* InCrBr$_6$ (C2): r²SCAN+U+rVV10 largest spin moment within a sphere 2.90 μB
* Y$_2$NiRh$_3$ (P6$_3$/mmc): r²SCAN with spin–orbit coupling orbital moments (spins along c, Ni) 0.034 μB, orbital moments (spins along a, Ni) 0.030 μB
* tetragonal Mo5Si3 (I4/mcm): r2SCAN volume 14.2 Å³/atom [experiment: volume 14.17 Å³/atom (diffraction)]
* Mo$_{57}$W$_{43}$ metallic glass (at.%): r2SCAN (remark: a learned potential made the glass) density 13.657 g/cm³, mean coordination 12.92, mean bond length 2.889 Å, formation energy 0.372 eV/atom
* NaLiMn$_2$As$_2$ (P4/nmm): r2SCAN shear modulus 29 GPa, Young's modulus 71 GPa
* Sc2TiSnN (P4/mmm): r2SCAN electrons per atom (filled shells, Sc 3d) 1.9, band centre from the Fermi level (filled shells, Sc 3d) -2.49 eV, electrons per atom (filled shells, Ti 3d) 2.8, band centre from the Fermi level (filled shells, Ti 3d) -2.02 eV, electrons per atom (filled shells, Sn 5s) 1.4, band centre from the Fermi level (filled shells, Sn 5s) -8.49 eV
* wurtz-kesterite Li$_2$ZnSnSe$_4$: r²SCAN, corrected for spin-orbit coupling formation energy -0.95 eV/atom
* Y$_5$GeS$_5$ (C2/m): r2SCAN electrons per atom (filled shells, Y 4d) 1.9, electrons per atom (filled shells, Ge 4s) 1.3, band centre from the Fermi level (filled shells, Ge 4s) -8.62 eV, electrons per atom (filled shells, Ge 4p) 3.3, band centre from the Fermi level (filled shells, Ge 4p) -2.00 eV, electrons per atom (filled shells, S 3p) 4.7
* TaNbO$_4$ (Pmn2$_1$): LAK density of states within about 0.4 eV of the Fermi level 0.413 states/eV per atom
* Cu$_2$MgIn$_2$S$_5$ (Cm): r2SCAN mean longitudinal polar phonon 36 meV
* fergusonite-type neodymium tantalate: r2SCAN bulk modulus 148 GPa
* Nb2Al (I4/mmm): HSE06 density of states within about 0.2 eV of the Fermi level 0.854 states/eV per atom, mean Fermi velocity 3.341 10⁵ m/s
* Pd4AgAuSn2 (P4/nmm), 2 + 2 superlattice: PET-MAD-S 1.6 (machine-learned potential) volume 17.0 Å³/atom
* Sn$_4$CdSTe$_4$ (R3m), using the Pb$_4$CdSTe$_4$ cell parameters: PBEsol mean distance to the nearest neighbour 3.085 Å, mean distance from the Sn site to its 6 nearest neighbours 3.137 Å
* Sr$_7$Mn$_7$O$_{20}$ (P2/m): HSE06 sizes of the largest moments within atomic spheres (Mn) 3.12 μB
* Y$_4$C$_5$ (Pbam): r2SCAN interband ε2 (0.5 eV) 14, interband ε2 (0.75 eV) 12, interband ε2 (1 eV) 12, interband ε2 (1.25 eV) 10, interband ε2 (1.5 eV) 9.1, interband ε2 (2 eV) 6.4
* CaPd$_7$Sb$_2$ (I4/mmm): r2SCAN bulk modulus 121 GPa
* stannite copper zinc germanium selenide (I-42m): r2SCAN computed least direct gap 0.06 eV [experiment: Cu2ZnGeSe4 (I-4): band gap 1.38 eV (powder, diffuse reflectance)]
* Ga$_8$SbAs$_7$ (F-43m): r2SCAN bulk over shear modulus 1.53, longitudinal sound speed 4.93 km/s, transverse sound speed 2.92 km/s, mean sound speed 3.23 km/s, Debye temperature 336 K, minimum lattice thermal conductivity 0.73 W/(m K)
* TiTa$_2$W$_3$ (P2/m): r²SCAN+SOC density of states within about 0.2 eV of the Fermi level 0.903 states/eV per atom
* Tl2WO6 (P321): r²SCAN+U shear modulus 27 GPa, Young's modulus 77 GPa
* Hf$_4$C$_2$BiSb (P-6m2): r2SCAN (remark: metallic, and in good metals electrons carry most of the heat) bulk over shear modulus 2.24, longitudinal sound speed 4.29 km/s, transverse sound speed 2.27 km/s, mean sound speed 2.53 km/s, Debye temperature 289 K, minimum lattice thermal conductivity 0.72 W/(m K)
* AgBGeO$_4$(1 0 0) (I-4), 9.7-Å-thick slab: HSE06 surface energy 1.17 J/m2
* AlNOF4 (Pmmn): the Bethe-Salpeter equation for an X-ray absorption spectrum (on r²SCAN's bands) (remark: at one of O's 2 sites) cross-section at the first peak of the O K edge by the Bethe-Salpeter equation 8.85 Mb